DFT results

Q: What does r2SCAN give for rhombohedral Ca₃LaAl₈ [R3m, No. 160]?
A: The E_hull is 4 meV per atom, the E_coh is 3.65 eV per atom, the DOS at E_F is 0.42 per eV per atom, the Sommerfeld constant without mass enhancement is 11.9 mJ/(mol K²) and the ρ_calc is 3.05 g/cm^3.

Task: estimate the r2SCAN result for orthorhombic Sr₂YAlS₅ [Cmc2₁, No. 36].
Answer: vibrational entropy at 50 K 26.1 J/(mol K), vibrational entropy at 100 K 86.4 J/(mol K), vibrational entropy at 200 K 195.3 J/(mol K), vibrational entropy at 298 K 272.7 J/(mol K), vibrational entropy at 600 K 422.1 J/(mol K) and vibrational entropy at 1000 K 534.6 J/(mol K)

Q: What does r2SCAN give for tetragonal V₄WMn₅ [P4/mmm, No. 123]?
A: The E_hull is 61 meV per atom, the E_coh is 4.40 eV per atom, the DOS at E_F is 0.60 per eV per atom, the Sommerfeld constant without mass enhancement is 14.2 mJ/(mol K²), the ρ_calc is 8.30 g/cm^3 and the formation energy with SOC is -0.121 eV per atom.

Q: What does PBEsol+DMFT give for tetragonal Ta₄CoSi [I422, No. 97]?
A: The linear specific heat coefficient γ is 15.690 mJ/(mol K²).

Task: estimate the r2SCAN result for tetragonal La₂Zn₃GaGe₄ [P-4m2, No. 115].
Answer: E_hull 74 meV per atom, E_coh 3.54 eV per atom, DOS at E_F 0.30 per eV per atom, Sommerfeld constant without mass enhancement 7.1 mJ/(mol K²) and ρ_calc 6.83 g/cm^3

Q: What does PBEsol, harmonic give for trigonal K₂Ca₇ [P-3m1, No. 164]?
A: The ratio of upper to lower edge frequency of the lowest phonon band gap (PBEsol, 1 if no gap) is 1, the PBEsol zero-point energy is 18.5 meV per atom and the PBEsol vibrational entropy S_vib at 298 K is 407.7 J/(mol K).

Q: What does r2SCAN give for Sr2Ca5Sn3N2 [Cmmm]?
A: The E_hull is 26 meV per atom, the E_coh is 3.67 eV per atom, the DOS at E_F is 0.15 per eV per atom, the Sommerfeld constant without mass enhancement is 4.1 mJ/(mol K²), the ρ_calc is 4.10 g/cm^3 and the formation energy with SOC is -0.887 eV per atom.

Task: estimate the r2SCAN result for monoclinic FeCoPt₃ [P2₁/m, No. 11].
Answer: E_hull 53 meV per atom, E_coh 5.51 eV per atom, DOS at E_F 0.41 per eV per atom, Sommerfeld constant without mass enhancement 4.80 mJ/(mol K²), ρ_calc 16.62 g/cm^3 and formation energy with SOC -0.205 eV per atom

In the lab, LuNi2B2C (I4/mmm) shows a Sommerfeld coefficient of 20.58 mJ/(mol K²) (at low temperatures, by heat capacity in 9 T, on a polycrystal).
Task: estimate the PBEsol+DMFT result for LuNi2B2C [I4/mmm] (+1% uniaxial strain along [001]).
Answer: linear specific heat coefficient γ 9.978 mJ/(mol K²)

Q: What does r2SCAN+rVV10 give for monoclinic TlAlS₂ [C2/c, No. 15]?
A: The vibrational entropy at 50 K is 32.4 J/(mol K), the vibrational entropy at 100 K is 64.4 J/(mol K), the vibrational entropy at 200 K is 111.6 J/(mol K), the vibrational entropy at 298 K is 145.2 J/(mol K), the vibrational entropy at 600 K is 210.4 J/(mol K) and the vibrational entropy at 1000 K is 260.4 J/(mol K).

Task: estimate the r2SCAN, harmonic result for cubic LuZn₁₁ [Pm-3m, No. 221].
Answer: band-edge frequency ratio f_upper/f_lower of the first phononic bandgap calculated with r2SCAN (1 if no gap exists) 1, phonon zero-point energy computed with the r2SCAN functional 25.7 meV per atom and r2SCAN vibrational entropy at 298 K 452 J/(mol K)

Q: What does r2SCAN+rVV10 give for trigonal Pt₂SbTe₃ [P-3m1, No. 164]?
A: The E_hull is 42 meV per atom, the E_coh is 4.17 eV per atom, the DOS at E_F is 0.32 per eV per atom, the Sommerfeld constant without mass enhancement is 4.50 mJ/(mol K²), the ρ_calc is 10.13 g/cm^3 and the formation energy with SOC is -0.389 eV per atom.